Computed values

r²SCAN predicts that Pd5PtIn2 [Pbam] has a lightness (L*) of 85, an a* coordinate in CIELAB color space of 0.00, a yellowness (b*) of 6 and a colour coordinate C* (CIELAB) of 6.

r²SCAN gives tetragonal In2BAl2P5 [I-4m2, no. 119] a V/N of 20.5 Å^3/atom.

r2SCAN+U gives monoclinic Fe2Rb8O7 [P2_1/c, no. 14] a conduction-band effective mass at 5° from the normal to the (001) plane of 0.48 m_0, an electron effective mass along a direction 5° from [100] of 0.50 m_0 and an electron effective mass along [010] of 0.53 m_0.

MGGAC predicts that cubic Al2RuTi [F-43m, no. 216] has an electron effective mass m* of 0.47 m_0.

r2SCAN+rVV10 predicts that Sc2C (0001) (P-3m1) on CaS (100) (Fm-3m) (remark: this method failed a lab check: work of separation) has an interfacial work of separation of 0.856 J/m².

r²SCAN gives Ca2NiRh3Si4 [P-4m2] a mean Bader atomic volume of calcium of 12.6 Å³, a mean Bader atomic volume of nickel of 14.7 Å³, a mean Bader atomic volume of rhodium of 21.9 Å³ and a mean Bader atomic volume of silicon of 14.4 Å³.

r²SCAN predicts that tetragonal gallium arsenate [I-4, no. 82] has an electron effective mass mn* (density of states) of 0.50 m_0, an effective density of states at the conduction band edge at 300 K of 9e+18 per cm³, an energy separation to the next conduction band of 4.36 eV, a mh* of 7.4 m_0, a hole DOS effective mass of 15 m_0 and a valence band effective density of states Nv at 300 K of 1.4e+21 per cm³.

r²SCAN predicts that tetragonal In2PtPdCa [P4/nmm, no. 129] (remark: metallic, and in good metals electrons carry most of the heat) has a bulk/shear modulus ratio of 4.97, a speed of sound (longitudinal) of 3.58 km s⁻¹, a S-wave velocity VS of 1.43 km s⁻¹, a Debye sound velocity vD of 1.62 km s⁻¹, a Debye temperature TD of 172 K and a theoretical minimum κL of 0.46 W/(m K).

r2SCAN+rVV10 gives orthorhombic InScZnTe3 [Cmcm, no. 63] an elastic constant C44 of 2.9 GPa, an elastic constant C55 of 23.1 GPa and an elastic constant C66 of 26.4 GPa.

r²SCAN predicts that double perovskite MoMgBa2O6 (600 K) has a phonon frequency below which 50% of the heat is carried of 64 cm-1 and a phonon frequency below which 90% of the heat is carried of 277 cm-1.

r2SCAN+rVV10 with HSE06 band edges gives the Pd (111)–scheelite-type BaWO4 (001) interface a φBn of 2.72 eV.

HSE gives tetragonal copper(I) fluoride [I4_1/amd, no. 141] a calculated direct band gap of 2.60 eV and a calculated energy gap including spin-orbit interaction of 2.58 eV.

r2SCAN+SOC predicts that tetragonal In3Ir4Fe [P4/mmm, no. 123] has a density of states N(E) averaged over approximately EF ± 0.2 eV of 0.372 states/eV per atom, a largest local magnetic moment (spin contribution) of 3.429 μ_B and a max. abs. orbital moment on a single atom of 0.091 μ_B.

HSE06+SOC predicts that mobile electrons in monoclinic SnTiO3 [P2_1/m, no. 11] has a Seebeck coefficient (1e+18 cm⁻³ doping, 300 K) of -714 μV K⁻¹, a Seebeck coefficient (1e+19 cm⁻³ doping, 300 K) of -516 μV K⁻¹, a Seebeck coefficient (1e+20 cm⁻³ doping, 300 K) of -321 μV K⁻¹ and a Seebeck coefficient (1e+21 cm⁻³ doping, 300 K) of -152 μV K⁻¹.

r2SCAN+U+rVV10 predicts that trigonal IrNiKBr6 [P312, no. 149] has a minimum iridium–bromine bond distance d_min of 2.49 Å, a minimum nickel–bromine bond distance d_min of 2.55 Å and a minimum potassium–bromine bond distance d_min of 3.21 Å.

r²SCAN gives Hf4NbCN4 [Cm] a unit cell dimension a of 5.547 Å, a b lattice parameter of 3.203 Å and a lattice constant c of 13.17 Å.

GGA-PBEsol gives the tetragonal CoNb4Si(111) surface [P4/mcc, no. 124] (NSP calculation) a surface energy per unit area of 2.80 J/m².

r2SCAN+rVV10 gives tetragonal SnCdCs2Te4 [I-42m, no. 121] an energy above the convex hull of 0.0 meV atom⁻¹, an atomization energy per atom of 2.87 eV per atom, a ρ_calc of 5.39 g/cm³ and an E_form (SOC) of -0.821 eV per atom.

HSE gives rhombohedral WZrSe4 [R3m, no. 160] (superlattice period 1 + 1) a calculated band gap Eg of 0.00 eV.

r²SCAN gives cubic GaIn3P4 [P-43m, no. 215] a ρ_calc of 4.60 g/cm³, an energy above the convex hull of competing phases of 19 meV atom⁻¹ and an atomization energy per atom of 3.35 eV per atom.

r²SCAN predicts that monoclinic rubidium tellurite [C2/m, no. 12] has a ρ_calc of 4.10 g/cm³.

r²SCAN gives orthorhombic NbTiB4 [Pmmm, no. 47] (superlattice period 1 + 1) a calculated band gap Eg of 0.00 eV.

r²SCAN gives orthorhombic AgPtPdSc [Pmmm, no. 47] a principal EFG component Vzz at the Sc site of 1.38 ×10²¹ V/m², a scandium electric field gradient (EFG) asymmetry parameter of 0.78, a magnitude of e²qQ/h at the Sc site of 7.34 MHz, a highest Sc NQR frequency of 1.47 MHz, a principal EFG component Vzz at the Pd site of -7.48 ×10²¹ V/m² and a palladium electric field gradient (EFG) asymmetry parameter of 0.65.

r2SCAN+rVV10 gives rhombohedral In2Cd3S6 [R3, no. 146] an electron effective mass mn* (density of states) of 0.21 m_0, an effective density of states at the conduction band edge at 300 K of 2.4e+18 per cm³, an energy separation to the next conduction band of 1.35 eV, a mh* of 1.3 m_0, a hole DOS effective mass of 2.9 m_0 and a valence band effective density of states Nv at 300 K of 1.2e+20 per cm³.

r²SCAN predicts that rhombohedral barium titanate [R3m, no. 160] (300 K) has a phonon frequency below which 50% of the heat is carried of 74 cm-1 and a phonon frequency below which 90% of the heat is carried of 334 cm-1.

When ScPO4 (I41/amd) is measured, the optical gap is 7.5 eV (powder, exciton peak in VUV luminescence excitation spectrum). evGW0@r2SCAN gives monoclinic scandium phosphate [P2_1/c, no. 14] a calculated band gap Eg of 5.85 eV.

r²SCAN gives the trigonal V5Ba5O14(10-10) surface [P-3m1, no. 164] (top layer Ba2VO2, then O, from the bulk band edges) a surface electron affinity χ of 1.90 eV.

r²SCAN gives Ni2Al2Si [P-3m1] an unscreened free-carrier plasma energy ħω_p of 5.46 eV, a minimum Drude plasma frequency over polarization directions of 3.77 eV, an energy of the lowest plasmon mode of 18.78 eV, an absorptance averaged over the solar spectrum in the opaque limit of 47 %, a visible transmittance T_vis at a film thickness of 10 nm of 28 % and a hyperbolic bandwidth of 0.00 eV.

r²SCAN gives CoAl2 [Fd-3m] a principal EFG component Vzz at the Co site of 1.14 ×10²¹ V/m², a cobalt electric field gradient (EFG) asymmetry parameter of 0.00, a magnitude of e²qQ/h at the Co site of 11.6 MHz and a highest Co NQR frequency of 2.49 MHz.

PBE0 gives the B_Si–V_N complex in sinoite (disilicon dinitride oxide) (remark: B_Si–v_N(+2) can rearrange into a lower defect; B_Si–v_N can rearrange into a lower defect; v_N can rearrange into a lower defect) an E_bind ((B_Si–V_N)²⁺ from B_Si⁺ + V_N⁺, isolated defects minus complex) of 3.75 eV.

r2SCAN+U gives monoclinic V2HfSr3O9 [C2, no. 5] a Hf 5d electron count per atom (filled states) of 1.8, an occupied Hf 5d band center relative to the valence band maximum of -4.48 eV, a V 3d electron count per atom (filled states) of 2.9, an occupied V 3d band center relative to the valence band maximum of -3.74 eV, an O 2p electron count per atom (filled states) of 5.1 and an occupied O 2p band center relative to the valence band maximum of -3.52 eV.

r²SCAN gives orthorhombic PdSc2Se [Cmcm, no. 63] a scandium 3d density of states at the Fermi energy per eV per scandium atom of 0.94, a palladium 4d density of states at the Fermi energy per eV per palladium atom of 0.14 and a selenium 4p density of states at the Fermi energy per eV per selenium atom of 0.071.